DFT results

## RbPb2Br5 (I4/mcm)
LDA results
calculated bandgap: 2.8 eV
measured: optical gap 3.42 eV (polarized optical absorption edge)

## YZn4Ge2 (C2/m)
r²SCAN results
average volume per atom: 18 Å³ per atom

## ScCo3B (Pm-3m)
r²SCAN results
calculated bandgap: 0.0 eV

## Al6Ge5 (R-3c), Si_Ge, 18e (0.35, 0, 0.25), under optimal growth conditions for forming this defect
r²SCAN with HSE06 band edges results
energy of defect formation with the Fermi level at the gap centre: 0.22 eV

## Sc5MgIn6 (Immm)
r²SCAN results
Mg-site Vzz: -0.71 ×10²¹ V/m²
Mg quadrupolar asymmetry parameter ηQ: 0.86
abs(CQ) for Mg: 3.43 MHz
highest-frequency Mg NQR line: 0.929 MHz

## Nb2Cu3Al (P6_3/mmc)
MACE-MPA-0 (machine-learned potential) results
C44: 61.49 GPa
ν (Hill average): 0.319
longitudinal sound velocity vl (polycrystalline): 5.511 km s⁻¹
speed of sound (shear waves, polycrystal): 2.844 km s⁻¹
Debye temperature derived from elastic moduli: 390.6 K

## BaSrNiWO6 (F-43m)
r²SCAN+U results
calculated bandgap: 3.6 eV

## GeSi7C7Sn (Cm), neutral V_Si (site 4 of 7), 48-atom cell, chemical potentials of the pure elements
GGA-PBEsol results
ΔEf: 1.5 eV

## Ba4Mg3ZnGe4 (I-42m)
SevenNet-l3i5 (machine-learned potential) results
isotropic shear modulus μ (Hill approximation): 14.55 GPa
Hill-averaged Young's modulus: 36.59 GPa
highest zone-center phonon frequency of the computed cell: 207.3 cm^-1
ΔH_mix relative to BaMgGe (P4/nmm) and BaZnGe (P4/nmm): 6.761 meV per atom
ν (Hill average): 0.258
longitudinal sound velocity vl (polycrystalline): 3.106 km s⁻¹

## Ca2FeSn2 (C2/m)
r²SCAN results
Fe spin moment magnitude (with SOC): 2.97 μ_B

## FeBPO4(OH)2 (P3221)
HSE06 results
size of the largest magnetic moment inside any iron atomic sphere: 3.51 μ_B

## KFeScS3 (P21/m)
r²SCAN results
average volume per atom: 23 Å³ per atom